Calculated properties

Crystal	Symmetry	System	Functional	Remark	Result	measured
Zn3(BO3)2	P-1	electrons	r2SCAN + SOC	-	Seebeck coefficient at 300 K (doping 1e+18 per cm³) -391 μV/K; Seebeck coefficient at 300 K (doping 1e+19 per cm³) -201 μV/K; Seebeck coefficient at 300 K (doping 1e+20 per cm³) -62 μV/K	-
rhombohedral Zr₆CSb	R-3	-	HSE06	-	formation energy -0.51 eV per atom	-
Gd on GaN (000-1)	-	-	r2SCAN	-	interface energy -3.66 J/m²	-
monoclinic Ni₂P₂O₇	Cc	-	r2SCAN+U	-	volume 10.7 Å³ per atom	Ni2P2O7 (P21/c): volume 10.71 Å³/atom (diffraction)
monoclinic Li₂CuPdO₄	P2/m	-	r2SCAN shifted to the HSE06 gap	-	calculated onset above band gap 0.40 eV; onset of direct absorption at 10 per μm 3.09 eV; direct absorption at 589 nm 0.00 per μm; efficiency of an ideal solar cell 0.5 μm thick by direct absorption 9.6 %	-
tetragonal Ca₂CdZn₂Te₅	I-4m2	-	PBEsol	doubtful	mean electronic relative permittivity 6.856; long-wavelength refractive index (mean over directions) 2.618	-
triclinic Pb₄La₂O₇	P-1	-	r2SCAN+rVV10	-	mean Bader basin volume (Pb) 27.4 Å³; mean Bader basin volume (La) 18.6 Å³; mean Bader basin volume (O) 15.1 Å³	-
KHg(CN)2I	Cmcm	-	r2SCAN+rVV10	-	electron mass (along c) 0.44 m_e; electron mass (along a) 0.69 m_e; electron mass (along b) 40 m_e	-
monoclinic Tl₂Mn₂SnS₆	C2/m	-	r2SCAN	-	states at Fermi level with spin-orbit coupling 0.34 per eV per atom	-
orthorhombic NaBi₃O₄At₂	Amm2	-	r2SCAN	-	distance to the next valence band 0.07 eV	-
cubic Fr₂TiCl₆	Fm-3m	-	BEEF-vdW	-	volume 34.9 Å³ per atom	-
orthorhombic BaLa₃Ru	Amm2	-	r2SCAN	-	formation energy -0.15 eV per atom	-